First-principles data

When manganostibite (Mn7SbO8(AsO4)) is calculated with r²SCAN+U, the volume is 12.2 Å³/atom. As measured, it has a volume of 11.87 Å³/atom (diffraction).

When Mn3CrSn2(PO4)6 [P1] is calculated with HSE06 hybrid DFT, the calculated band gap is 1.66 eV.